Calculated properties

Formula & Space group & Method & Zero-point lattice expansion ΔV/V [% of volume] & Average atomic volume at 300 K [A^3/atom] & Mass density at 300 K [g/cm^3] & Static bulk modulus B$_{0}$ [GPa] & K(T = 0 K) [GPa] & K(T = 300 K) [GPa] & experiment \\
\hline
2H-niobium diselenide & - & r2SCAN+rVV10 & 0.29 & 22.81 & 6.09 & 36 & 35 & 33 & volume 21.44 Å³/atom (diffraction), density 6.3 g/cm³, bulk modulus 41 GPa \\
tetragonal ordered Hf$_{0.5}$Ti$_{0.5}$N & P4/mmm & r²SCAN & 0.63 & 10.78 & 9.80 & 281 & 275 & 271 & - \\